{"compound": "tetragonal V2CrRh9", "space_group": "No. 123", "system": "cell parameters taken from V2CrCo9", "method": "MACE-MPA-0 (machine-learned potential)", "C44 [GPa]": 353.2, "Voigt-Reuss-Hill Poisson ratio ν_VRH": 0.336, "longitudinal wave speed cL in a polycrystal [km s⁻¹]": 9.263, "polycrystalline transverse sound velocity [km s⁻¹]": 4.599, "Debye temperature from elastic wave velocities [K]": 691.5}
{"compound": "rhombohedral ordered RbI0.625Br0.375", "space_group": "No. 166", "method": "r2SCAN+rVV10", "Rb 4p orbital occupancy per atom": 6.0, "centroid of the occupied Rb 4p PDOS (E_VBM = 0) [eV]": -9.36, "I 5p orbital occupancy per atom": 5.7, "centroid of the occupied I 5p PDOS (E_VBM = 0) [eV]": -0.44, "Br 4p orbital occupancy per atom": 5.8, "centroid of the occupied Br 4p PDOS (E_VBM = 0) [eV]": -0.97}
{"compound": "TaNbGe", "space_group": "Pnma", "method": "r2SCAN", "bulk elastic modulus [GPa]": 198}
{"compound": "Ca3LuTi4O12", "space_group": "Pm", "method": "r2SCAN+U", "ρλ along the worst axis [×10⁻¹⁶ Ω m²]": 51.7, "charge-current spin polarization Pj [%]": 100}
{"compound": "rhombohedral Mg4PtSi2", "space_group": "No. 166", "method": "r2SCAN", "imaginary part of the interband dielectric function at 0.5 eV": 18, "imaginary part of the interband dielectric function at 0.75 eV": 22, "imaginary part of the interband dielectric function at 1 eV": 17, "imaginary part of the interband dielectric function at 1.25 eV": 12, "imaginary part of the interband dielectric function at 1.5 eV": 9.7, "imaginary part of the interband dielectric function at 2 eV": 11}
{"compound": "C6H16O14", "space_group": "P-1", "system": "at 1 GPa", "method": "PET-OMAD-S+D3(BJ) (machine-learned potential)", "cell volume per atom [Å^3/atom]": 7, "measured": "C6H16O14 (P-1) at ambient pressure: volume = 7.50 Å³/atom (295 K, diffraction)"}
{"compound": "1L-PtSeS/1L-ZrSeS", "method": "HSE06 with r2SCAN's spin-orbit shift", "computed band gap of the bottom layer [eV]": 1.38, "computed band gap of the top layer [eV]": 2.11}
{"compound": "F-43m BN(110) on R-3m B(11-20)", "method": "r2SCAN+rVV10", "work of separation (WoS) [J/m2]": 1.55, "shortest nearest-neighbor distance across the interface [Å]": 1.60, "interface dipole [eV]": -1.11}
{"compound": "cubic Sr2ZrPdO6", "space_group": "No. 225", "method": "r2SCAN", "remark": "doubtful", "effective mass of electrons [m₀]": 0.38}
{"compound": "triclinic FeMo3S4", "space_group": "No. 2", "system": "600 K", "method": "r2SCAN", "phonon thermal conductivity along the a axis [W/mK]": 0.78, "phonon thermal conductivity along b [W/mK]": 0.98, "c-axis lattice thermal conductivity [W/mK]": 0.86}
{"compound": "Ba2NiTe2F2", "space_group": "P-4m2", "method": "r2SCAN", "average atomic basin volume of barium from Bader analysis [Å3]": 25.2, "average atomic basin volume of nickel from Bader analysis [Å3]": 15.4, "average atomic basin volume of tellurium from Bader analysis [Å3]": 39.2, "average atomic basin volume of fluorine from Bader analysis [Å3]": 15.3}
{"compound": "tetragonal ordered BaPt2Sb1.5As0.5", "space_group": "No. 115", "method": "r2SCAN", "bare Drude plasma energy [eV]": 4.06, "minimum Drude plasma frequency over polarization directions [eV]": 1.99, "lowest plasmon energy [eV]": 12.49, "localised surface plasmon Q factor (−ε1/ε2) for 633 nm light": 0.29, "opaque-surface solar absorptance α_sol [%]": 44, "fraction of daylight transmitted by a 10-nm-thick film [%]": 40}
{"compound": "monoclinic Cu4Ti3S6", "space_group": "No. 11", "system": "(100) surface plane", "method": "r2SCAN", "γ_surf [J/m2]": 0.7}
{"compound": "tetragonal Ta2WGe2", "space_group": "No. 127", "method": "HSE06", "remark": "without LO-TO splitting", "highest-frequency Γ mode without LO–TO splitting [cm⁻¹]": 292}
{"compound": "Rb2Al2Sb3", "space_group": "Pbca", "method": "r2SCAN+rVV10", "ρ [g/cm3]": 4.11, "E_hull (compound itself excluded from the hull) [meV atom⁻¹]": 180, "cohesive energy per atom [eV atom⁻¹]": 2.78}
{"compound": "Ba3CrN3", "space_group": "P63/m", "system": "u: 7.0, double counting: following, bands: pbesol, kelvin: 600", "method": "PBEsol+DMFT at 600 K with U = 7 eV, paramagnetic", "computed paramagnetic-phase band gap from dynamical mean-field theory [eV]": 0.0, "DMFT mass renormalization": 1.04, "Sommerfeld constant per formula unit calculated within DMFT [mJ/(mol K²)]": 4.1, "largest persistent on-site moment along one axis in the paramagnetic DMFT solution [Bohr magnetons]": 0.03, "largest equal-time local moment ⟨m_z²⟩^(1/2) from dynamical mean-field theory (DMFT) [Bohr magnetons]": 1.662}